First-principles data

PW91 predicts that the (11-20) surface plane of ZnCdSe2 (space group P3m1) (t_film = 8.3 Å) (remark: doubtful: it includes the strain energy of another functional's geometry) has a surface energy σ of 0.2 J/m^2.

DFT-HSE06 predicts that Heusler SnTiCo2 (space group Fm-3m) has a calculated bandgap of 0.0 eV.

r²SCAN+rVV10 predicts that CsLuSnS4 (space group R-3) has a net magnetization of 0.0 μB per atom.

DFT-r2SCAN gives Y4Se5S (space group Pmc21) a cell volume per atom of 24 A^3/atom.

DFT-PBEsol predicts that Cs2PoSeS (space group Imm2) has a net magnetization of 0.0 μB per atom.

DFT-r2SCAN predicts that Pd4Na7As (space group P3m1) has an integrated solar absorptance A_sol of an optically flat surface of 40 %, a localised surface plasmon Q factor (−ε_1/ε_2) for 633 nm light of 0.49, a R(633 nm) of 58 %, a T_vis (daylight, 10 nm thick film) of 43 %, a reflectivity difference ΔR between polarisations at λ = 633 nm of 6 points and a ratio of the second-largest to the largest principal plasma energy of 1.

DFT-r2SCAN gives Ga2Pd3La (space group P6/mmm) a crystallographic density D_x of 9.04 g/cm^3, a cohesive energy per atom of 4.49 eV/atom and a DOS(E_F) of 0.46 per eV per atom.

DFT-PBEsol predicts that ZnSnSe2 (space group P-4m2) has an E_form of -0.3 eV/atom.

DFT-PBE gives IrPtF8 (space group C2) a crystallographic density D_x of 6.46 g/cm^3, an E_hull (compound itself excluded from the hull) of 54 meV atom⁻¹, a cohesive energy per atom of 3.52 eV/atom and a DOS(E_F) of 0.54 per eV per atom.

DFT-HSE06 predicts that baddeleyite-type niobium(V) oxynitride (space group P21/c) has a calculated bandgap of 2.7 eV. Experiment gives NbON (P21/c) an optical gap of 2.1 eV (at an unstated temperature, on a film).

DFT-r2SCAN predicts that tetragonal perovskite strontium tin oxide (remark: without LO-TO splitting) has a maximum zone-center phonon frequency (no LO-TO splitting) of 772 cm-1.

DFT-PBEsol predicts that wurtzite lithium iodide (remark: doubtful) has a linear thermal expansion coefficient parallel to the c axis at 300 K of 11.52 ×10⁻⁶ K⁻¹. When LiI (Fm-3m) is measured, the linear thermal expansion coefficient is 56 10⁻⁶/K (273 to 350 K).

DFT-r2SCAN gives SnSrBa (space group P4/nmm) a crystallographic density D_x of 4.45 g/cm^3, an E_hull (compound itself excluded from the hull) of 47 meV atom⁻¹ and a cohesive energy per atom of 3.11 eV/atom.

DFT-r2SCAN predicts that BaCuZnP2 (space group I-4m2) has a crystallographic density D_x of 5.40 g/cm^3, a cohesive energy per atom of 3.54 eV/atom and a DOS(E_F) of 0.42 per eV per atom.

PBEsol on HSE06 bands with spin–orbit coupling predicts that caesium auride (space group Pm-3m) (+1.2% (110) biaxial strain) has a 300 K electron mobility averaged over x, y and z of 156.2 cm2/V·s, an electron mobility at 300 K averaged over directions in the strained plane of 156.2 cm2/V·s, an electron mobility perpendicular to the strained plane at 300 K of 156.1 cm2/V·s, a μ_h (300 K, directional average) of 335.7 cm2/V·s, an in-plane averaged hole mobility μ_h (strained plane, T = 300 K) of 330.1 cm2/V·s and a hole mobility μ_h normal to the plane of strain at 300 K of 346.8 cm2/V·s.

isotropic Eliashberg theory in PBEsol predicts that ZnTh2Si3 (space group P-6m2) has a superconducting transition temperature from isotropic Eliashberg theory of 0.1 K.